Tl(0001) in contact with O-terminated PtCoO2(01−11) by r2SCAN+rVV10 → work of interfacial separation per unit area 1.68 J/m^2, work of adhesion Wad (at most 2γ_metal) 0.94 J/m^2, Young–Dupré contact angle 0 deg, equilibrium interface separation deq 1.42 angstrom
C6H2KN3O7 [P21/m, no. 11] by r2SCAN+rVV10 → formation energy relative to the convex hull 652 meV atom⁻¹, cohesion energy 4.89 eV per atom, ρ 2.11 g cm⁻³
GeTe2 [I-42d], neutral Ge vacancy, Ge-rich by r2SCAN+rVV10 → defect formation enthalpy ΔHf 1.11 eV
Y5RuAg4, (101) film, about 10 Å thick (on the ordered crystal's own axes) by MGGAC → density of states N(E) averaged over approximately EF ± 0.2 eV 0.740 states/eV per atom
RuPd7Pt4 [P-3m1, no. 164] by r²SCAN → ρλ figure of merit along the worst transport axis 13.2 ×10⁻¹⁶ Ω m², transport spin polarisation -1 %
CuInTeS [I212121], (001) surface, ending in half a plane of Te over In by r2SCAN+rVV10 → direction-averaged surface stress (tensile positive) 0.9 N/m
Ag2Au4Sb [I4/mmm, no. 139] by r²SCAN → electronic density of states at the Fermi level N(EF) 0.34 per eV per atom
Y3Ni7As4 [C2/m, no. 12] by r²SCAN → average QTAIM atomic volume of Y 14.0 Å³, average QTAIM atomic volume of Ni 13.3 Å³, average QTAIM atomic volume of As 19.0 Å³
Ba5LaIn6 [Immm, no. 71] by r²SCAN → CIE 1976 lightness 81, CIE 1976 a* coordinate -2, CIE 1976 b* coordinate 3, metric chroma C*ab 3
HfH2/6H-SiC(0001) stack by r2SCAN with HSE06 band edges (remark: this method failed its lab check) → Schottky barrier Φn 1.47 eV, Schottky barrier Φp 1.44 eV
BaHgSe2 [Pmc21, no. 26], on the r2SCAN+rVV10 structure by mTASK → calculated minimum direct energy gap 1.63 eV; vs measured: band gap = 1.56 eV (optical diffuse reflectance spectroscopy)
ZnFeGe2O6 [C2/c, no. 15] by r2SCAN+U → log-log slope of magnetic moment versus volume 0.02, hydrostatic bulk modulus 97.4 GPa
TlPb2 [P-3m1] by PBEsol → magnetization M 0.00 μB/atom
Ba2LaTaO6 [P21/c, no. 14] by r²SCAN → magnetization M 0.00 μB/atom
BaMgLaBiO5 [Imm2, no. 44] by HSE06 → volume 15.1 A^3/atom
K3NaCr2Cl9 [P-3m1, no. 164] by r2SCAN+U+rVV10 shifted to the HSE06 gap → calculated E_onset − Eg 0.02 eV, direct absorption onset at α = 10 μm⁻¹ 0.68 eV, α_dir(589 nm) 2.4 per μm, theoretical maximum power conversion efficiency of a 0.5 μm thick solar cell from direct absorption 14.0 %
SrLuCuSe3 [Cmcm, no. 63] by r²SCAN → elastic tensor component C11 124 GPa, elastic tensor component C12 35.0 GPa, elastic tensor component C13 22.8 GPa, elastic tensor component C22 83.7 GPa, elastic tensor component C23 30.8 GPa, elastic tensor component C33 106 GPa
benitoite-type KMgP3O9 by r²SCAN → Kurtz–Perry effective second-harmonic generation coefficient dKP 0.16 pm/V, max. d_SHG (all polarizations parallel) 0.23 pm/V, Miller's delta 0.067 pm/V
Dy4B4O11F2 [C2/c, no. 15], (100) surface, outermost layer O, subsurface Dy and, on the other side, outermost layer O, subsurface B2O by r²SCAN → mean specific surface energy 1.20 J/m^2, offset of occupied surface levels above the VB edge 0.65 eV, energy of the lowest unoccupied surface state below the CBM 0.99 eV, mean direction-averaged surface stress (tensile positive) 0.5 N/m
C12H14N4O3 [P-1] by r2SCAN+rVV10 → n(C 2p) per atom summed over filled states 2.8, centre of gravity of the occupied C 2p states with respect to the top of the valence band -4.43 eV, n(H 1s) per atom summed over filled states 0.7, centre of gravity of the occupied H 1s states with respect to the top of the valence band -4.81 eV, n(O 2p) per atom summed over filled states 4.4, centre of gravity of the occupied O 2p states with respect to the top of the valence band -3.93 eV
Pnma GeSe(100) grown on P42/mnm SnO2(101) by r2SCAN+rVV10 → interface separation energy 0.716 J/m^2, minimum interfacial distance 1.95 angstrom, interfacial dipole -0.939 eV
dibarium silicide [Pnma, no. 62], phosphorus incorporated on the silicon sublattice by HSE06 (remark: further charges may be stable) → ε(0/+) − Ev 0.30 eV, Ec − ε(0/+) 0.00 eV
LaAgAl2 [Cmcm, no. 63] by r²SCAN → lanthanum 5d density of states at the Fermi energy per eV per lanthanum atom 1.10, lanthanum 4f density of states at the Fermi energy per eV per lanthanum atom 0.078, silver 4d density of states at the Fermi energy per eV per silver atom 0.091, aluminum 3p density of states at the Fermi energy per eV per aluminum atom 0.48
monoclinic zinc tungstate, lithium incorporated on the zinc sublattice, in the growth that favours it most by r2SCAN with HSE06 band edges → defect formation energy of the +1 charge state for EF at the valence band edge 1.93 eV, defect formation energy of the 0 charge state for EF at the valence band edge 1.93 eV, defect formation energy of the -1 charge state for EF at the valence band edge 2.59 eV
UMn4P2 [P42/mnm, no. 136], (001) surface, 8.9 Å film by PBEsol+SOC (remark: doubtful) → density of states N(E) averaged over approximately EF ± 0.2 eV 1.595 states/eV per atom
CaPb2Te3 [Immm, no. 71] by LDA (remark: without LO-TO splitting) → top zone-centre optical mode 174 cm^-1
Zr2NbReS8 [Imm2, no. 44] by rVV10 → density of states N(E) averaged over approximately EF ± 0.4 eV 0.327 states/eV per atom
MnCo [Imma, no. 74], (010) surface by r²SCAN → surface energy 2.22 J/m^2
Ca3Al [Cmcm, no. 63] by r²SCAN → magnetization M 0.06 μB/atom
Ta5Sb4 [I4/m, no. 87], (110) surface by RPBE → DFT-RPBE adsorption energy E_ads of N -0.12 eV
KAuPTe3 [C2/m, no. 12] by r2SCAN+rVV10 → shortest P–P bond length 2.22 angstrom, nearest-neighbour bond length d(P–Te) 2.44 angstrom, nearest-neighbour bond length d(Au–Te) 2.58 angstrom, nearest-neighbour bond length d(K–Te) 3.61 angstrom
C3H5BrN2O [P21/c, no. 14] by r2SCAN+rVV10 → hole mass along the a-axis 1.3 m₀, effective hole mass along the ab-plane normal 38 m₀